According to DFT-r2SCAN, V2Fe3IrBe2 [Pn-3m] has a cell volume per atom of 10.8 Å^3/atom. At the DFT-r2SCAN level, PbCuAsO4 [P-1] shows a magnetic moment of 0.00 μB/atom. At the r²SCAN+rVV10 level, Cl2O3PoZn2 [P21/m] shows a cell volume per atom of 17.0 Å^3/atom. At the PBE+D3(BJ) level, sodium indate [R-3m] (-1.5% uniaxial strain parallel to [0001]) shows a CBM effective mass of 0.28 mₑ. According to DFT-r2SCAN, CsFe4KO7 [P63mc] has a maximum local magnetic moment of 3.50 μB, a magnetization of 0.00 T and a FM stabilisation energy against the most favourable competing order of -391 meV per magnetic atom. At the PBE+U level, CrFe4LiO8 [C2/m] shows a crystal density of 4.60 g/cm3. At the DFT-r2SCAN level, Mn2NiAu2 [I4/mmm] shows a K_0 of 135 GPa. At the r²SCAN+rVV10 level, Br2S2V [C2/m] shows a crystal density of 3.93 g/cm3, a signed distance to the hull of all other phases (positive above) of 27 meV/atom and a cohesive energy per atom of 3.63 eV atom⁻¹. According to RPBE, epsilon-titanium dihydride has a DOS near E_F (about ±0.2 eV) of 0.440 states/eV per atom, a mean Fermi velocity ⟨v_F⟩ of 2.241 10⁵ m/s, a direction-averaged Drude plasma frequency of 2.981 eV, a basal-plane Drude plasma energy ħω_p of 2.933 eV, a bare c-axis plasma frequency ω_p,c of 3.076 eV and an orientation-averaged ρλ product of 15.38 10⁻¹⁶ Ω m². At the PET-OMat-S (machine-learned potential) level, Al4PN3 [R3m] shows a K_0 of 140 GPa. At the r²SCAN+U+rVV10 level, VF3 [Fd-3m] shows a crystal density of 2.60 g/cm3 and a signed distance to the hull of all other phases (positive above) of 38 meV/atom. Measurements on VF3 (R-3c) find a density of 3.363 g/cm³ (292 K). According to PET-OMat-S (machine-learned potential), half-Heusler NiSbY has a directionally averaged lattice thermal conductivity κ_L at 300 K of 8.317 W/(m K) and an average lattice thermal conductivity of the isotopically pure crystal at 300 K of 8.554 W/(m K). As measured, NiSbY (F-43m) has a thermal conductivity of 2.3 W/(m K) (300 K, lattice part). According to DFT-r2SCAN, K2O9Te3Ti [P63/m] has a calculated band gap E_g of 2.85 eV. At the DFT-PBEsol level, AlB2-type TaB2 [P6/mmm] shows an elastic stiffness c44 of 233.9 GPa, a maximum zone-centre vibrational frequency of the computational cell of 807.9 cm^-1, a ν_VRH of 0.223, a polycrystalline longitudinal elastic wave velocity v_l of 7.008 km s⁻¹, a transverse acoustic velocity v_T in polycrystalline form of 4.182 km s⁻¹ and a Debye temperature from elastic constants of 661.3 K. Measurements on it find a Debye temperature of 452 K (calorimetric, low-temperature heat capacity). According to DFT-PBE, the (010) surface of CaCdZn [Ima2] (4.0 Å film) has a calculated band gap E_g of 0.00 eV. According to DFT-PBE, Al2CoRu [P4/mmm] (1:1 superlattice) has a cell volume per atom of 12.7 Å^3/atom.